DFT results

When monoclinic Fr2MgH4 (C2/m, #12) is calculated with DD-r2SCANH with spin-orbit coupling, the calculated band gap is 5.8 eV.

We ran HSEsol on rhombohedral ordered Sn0.3Si0.7 (R3m, #160) ((0001) biaxial strain, ε = -0.8%) and found that its calculated band gap is 0.6 eV.

We ran DD-r2SCANH with spin-orbit coupling on 4H-PbI2 (P63mc) and found that its calculated band gap is 2.5 eV. When PbI2 (P63mc) is measured, the band gap is 2.54 eV (nanostructure, 6 nm, 4 K, band-edge exciton photoluminescence peak wavelength).

When tetragonal PbSnO2 (P4mm, #99) is calculated with TASK, the calculated band gap is 1.6 eV.

We ran HSE06 on rhombohedral Pb3Bi2Se6 (R-3m, #166) and found that its calculated band gap is 0.9 eV.

We ran r2SCAN+U on triclinic Mn2FeSiO5 (P-1, #2) and found that its calculated band gap is 1.5 eV.

When rorisite (CaFCl) (P4/nmm, #129) ((001) biaxial strain, ε = +3%) is calculated with LDA, the calculated band gap is 5.4 eV.

We ran r2SCAN on tetragonal YAuAs2 (P4/nmm, #129) (non-spin-polarized) and found that its calculated band gap is 0.0 eV.

When CaO (calcium oxide) is calculated with GW (G0W0@PBE), the calculated band gap is 5.9 eV. Experiment gives it a band gap of 6.9 eV (rocksalt).

When rhombohedral RbTl3Br2Cl2 (R-3m, #166) is calculated with r2SCAN+rVV10, the calculated band gap is 3.2 eV.

We ran HSE06 on tetragonal BaPbTi2O6 (P4mm, #99) and found that its calculated band gap is 3.2 eV.

We ran HSE06 on rhombohedral Cd3SiO5 (tricadmium silicate) (R3m, #160) and found that its calculated band gap is 3.1 eV.

We ran optB88-vdW on NaNCO (R3m) (+1% biaxial strain in the (0001) plane) and found that its calculated band gap is 4.4 eV.

When tetragonal ordered Mg0.5Cd0.5Te (P-4m2, #115) is calculated with HSE06@PBE, the calculated band gap is 2.3 eV.

We ran HSE06@PBE on antifluorite sodium selenide (Fm-3m, #225) and found that its calculated band gap is 2.9 eV.

When double perovskite Ba2LuNbO6 is calculated with r2SCANh, the calculated band gap is 4.4 eV.